Computed values

compound & space group & case & theory & result & lab value \\
\hline
Pb$_{2}$CdTe$_{3}$ & P$\bar{3}$m1 & - & PET-OMat-S (machine-learned potential) & volume per atom 33.2 Å³/atom & - \\
Ti$_{4}$HgInC$_{2}$ & P$\bar{6}$m2 & - & r2SCAN & volume per atom 15.0 Å³/atom & - \\
YNiPt & P6$_{3}$/mmc & - & r2SCAN & D$_{calc}$ 10.04 g/cm3; decomposition energy (negative if stable) 90 meV per atom; atomization energy per atom 5.64 eV/atom; total DOS at the Fermi energy 0.35 per eV per atom & - \\
C14 FeBe$_{2}$ & - & spin polarisation off & r2SCAN & enthalpy of formation 0.00 eV/atom & - \\
BaAgSn & P6$_{3}$/mmc & - & r2SCAN & D$_{calc}$ 6.12 g/cm3; atomization energy per atom 3.25 eV/atom; total DOS at the Fermi energy 1.01 per eV per atom & - \\
Ba$_{3}$GeSe & Cmcm & - & r2SCAN+rVV10 & D$_{calc}$ 4.67 g/cm3; atomization energy per atom 3.93 eV/atom; total DOS at the Fermi energy 0.051 per eV per atom & - \\
NbMo2Al & P42/mmc & - & PBEsol & D$_{calc}$ 8.32 g/cm3; total DOS at the Fermi energy 0.62 per eV per atom & - \\
Na$_{5}$CaO$_{2}$ & R$\bar{3}$m & - & r2SCAN & volume per atom 24.3 Å³/atom & - \\
MnF$_{3}$ & P3$_{1}$21 & - & r2SCAN+U & D$_{calc}$ 3.25 g/cm3; decomposition energy (negative if stable) 20 meV per atom & MnF3 (triclinic, distorted rhombohedral, P-1): density 3.66 g/cm³ (powder, X-ray diffraction) \\
NaInSe$_{2}$ & R$\bar{3}$m & - & PBEsol & lattice parameter a 3.970 Å; cell length c 20.91 Å; D$_{calc}$ 5.161 g/cm3; ⟨d$_{NN}$⟩ 2.822 Å & a = 3.972, c = 20.89 Å (diffraction) \\
VPt3 & Pm-3m & (111) surface, 9.0 Å film & LDA (VWN) & DOS within ~0.2 eV of E$_{F}$ 1.243 states/eV per atom; spin polarisation of the electronic states near the Fermi level 57.36 %; largest single-site spin moment (m$_{max}$) 1.036 Bohr magnetons & - \\
Ca2MoO4 & C2/m & - & r2SCAN+U & D$_{calc}$ 3.87 g/cm3; decomposition energy (negative if stable) 45 meV per atom & - \\
BaPbO3 & Imma & - & r2SCAN & modulus of rigidity (G) 41 GPa; Young's modulus E 109 GPa & - \\
CsWCl$_{4}$ & Cmcm & - & r2SCAN+U+rVV10 & calculated minimum direct band gap 2.54 eV & - \\
NaZnP & F$\bar{4}$3m & - & PBE & total magnetic moment per atom 0.00 μB/atom & - \\
Y$_{2}$ZnGa$_{2}$O$_{7}$ & P6$_{3}$mc & - & r2SCAN & D$_{calc}$ 5.55 g/cm3; decomposition energy (negative if stable) 58 meV per atom; atomization energy per atom 5.68 eV/atom & - \\
B2 TiAl & Pm$\bar{3}$m & - & MACE-MPA-0 (machine-learned potential) & volume per atom 16.4 Å³/atom & - \\
ZnAl$_{2}$S$_{4}$ & Pc & - & DD-RSH-CAM with spin-orbit coupling & calculated excess of the smallest direct bandgap over the fundamental bandgap at the DD-RSH-CAM level 0.00 eV & - \\
TlGaAs$_{2}$ & I$\bar{4}$2d & - & r2SCAN+rVV10 & enthalpy of formation -0.17 eV/atom & - \\
Sr2Sb2O7 & Imma & - & r2SCAN & enthalpy of formation -2.33 eV/atom & - \\
KI$_{3}$Br$_{3}$ & P1 & - & r2SCAN+rVV10 & enthalpy of formation -0.59 eV/atom & - \\
Mg(NH2)2 & Ibam & - & r2SCAN+D3 & enthalpy of formation -0.57 eV/atom & - \\
BaPoO$_{3}$ & Pnma & - & r2SCAN+rVV10 & D$_{calc}$ 7.80 g/cm3; decomposition energy (negative if stable) -44 meV per atom; atomization energy per atom 4.68 eV/atom & - \\
ZnO & F$\bar{4}$3m & under uniaxial strain of -1.2% in the [110] direction & r2SCAN & electron band mass 0.18 m_e & unstrained ZnO (hexagonal, P63mc): electron mass 0.27 m_e (300 K) \\
PtBr$_{2}$ & R$\bar{3}$ & - & r2SCAN+rVV10 & D$_{calc}$ 6.49 g/cm3; atomization energy per atom 3.23 eV/atom & PtBr2 (phase not stated): density 6.65 g/cm³ (298 K), cohesive energy 2.96 eV per atom (heats of formation) \\
La$_{2}$SnGe$_{2}$ & P4/mbm & - & r2SCAN & D$_{calc}$ 6.76 g/cm3; atomization energy per atom 4.65 eV/atom; total DOS at the Fermi energy 0.429 per eV per atom & - \\
CsCu$_{2}$F$_{5}$ & I4$_{1}$md & - & r2SCAN+rVV10 & calculated minimum direct band gap 1.10 eV & - \\
Rb2BeF4 & Fddd & - & HSE06 & calculated minimum direct band gap 8.55 eV & - \\
NbV$_{2}$P & P4$_{2}$/mmc & - & a learned potential, quasi-harmonic to first order, on a structure that the potential relaxed and DFT didn't & average linear thermal expansion coefficient at 300 K (machine-learning potential) 8.2 10⁻⁶/K; mean α$_{L}$ (ML potential, 300–1000 K) 8.9 10⁻⁶/K; thermodynamic Grüneisen parameter at 300 K computed with a machine-learned interatomic potential 1.75; MLIP-predicted isochoric thermal pressure coefficient at 300 K 4.77 MPa/K; axial thermal expansivity along a at T = 300 K using a machine-learned force field 6.1 10⁻⁶/K; linear thermal expansivity parallel to b at T = 300 K (machine-learned force field) 6.1 10⁻⁶/K & - \\
KLiMoO$_{4}$ & Cc & - & r2SCAN & D$_{calc}$ 2.95 g/cm3; decomposition energy (negative if stable) 0 meV per atom; atomization energy per atom 5.08 eV/atom & - \\
Ca3PbS4 & Pmmm & - & HSE06 & calculated electronic band gap 2.67 eV & - \\
LiCuMnS$_{2}$ & P2/m & - & PBE & calculated minimum direct band gap 1.34 eV & - \\